Simulation summary

compound  space group  functional  remark  E_f [eV atom⁻¹]  expt.
Mn7O12W  No. 204  r2SCAN meta-GGA  -  -1.75  -
C2LiNa3O6  No. 12  r2SCAN meta-GGA  -  -1.91  -
rhombohedral neodymium oxide fluoride  No. 166  DFT (PBE)  -  -3.74  formation enthalpy = -1202 kJ/mol (powder, 298 K, oxide melt drop solution calorimetry)
Cd2Cl2S  No. 119  r2SCAN+D4  -  -1.11  -
Rb2TiI6  P-3m1  r2SCAN+rVV10  -  -1.24  -
TiTaNbC3  I4mm  DFT (PBEsol)  -  -0.79  -
As3Ge3Rb  No. 36  r2SCAN meta-GGA  -  -0.26  -
LiAlF4  P21/c  DFT (PBEsol)  -  -3.36  -
ClO3TiY  No. 12  r2SCAN meta-GGA  -  -3.35  -
Cl6FeMn2  No. 162  r2SCAN+U  -  -1.49  -
Au2I6Tc  No. 148  r2SCAN+rVV10  -  -0.09  -
As3Sc7  No. 186  r2SCAN meta-GGA  -  -0.99  -
F4MnNa  No. 15  r2SCAN+U+rVV10  -  -2.89  -
Fe2O3  I41/amd  r2SCAN+U  -  -1.60  Fe2O3 (trigonal, R-3c): formation enthalpy = -822.2 kJ/mol (293 K)
As4Mo2TaW  No. 25  r2SCAN meta-GGA  -  -0.26  -
C2MoTaW  No. 160  r2SCAN+SOC  doubtful: it includes the strain energy of another functional's geometry  -0.16  -
AsMgNa5Si  No. 51  DFT (PBE)  -  -0.22  -
Ta2NbB6  R-3m  DFT (PBEsol)  -  -0.74  -
C2Ca3Cu2K2O10  No. 64  r2SCAN meta-GGA  -  -2.09  -
BLiOs2  No. 194  r2SCAN meta-GGA  -  0.20  -
GeMn3N  No. 140  r2SCAN meta-GGA  -  -0.39  -
LiAsO3 (lithium metaarsenate)  No. 52  r2SCANh  -  -1.68  -
Br2CY2  No. 164  r2SCAN+rVV10  -  -1.56  -
BaHI (barium hydride iodide)  No. 129  r2SCAN meta-GGA  -  -1.45  -
hexagonal close-packed elemental lead  -  r2SCAN meta-GGA  -  0.01  -
Li2MgSb  No. 216  r2SCAN meta-GGA  -  -0.35  -
Na2ZnSiO4 (sodium zinc orthosilicate)  No. 121  r2SCAN meta-GGA  -  -2.26  -
Sr2FeH5F  I4mm  r2SCAN+rVV10  -  -1.06  -
MgPt2Al  P4/mmm  r2SCAN meta-GGA  -  -1.03  -
HMn2Ni6  No. 225  r2SCAN meta-GGA  -  -0.18  -
MoPt2Si3  No. 26  r2SCAN meta-GGA  -  -0.65  -
Be2F6Mg  No. 5  HSE06 hybrid DFT  -  -3.47  -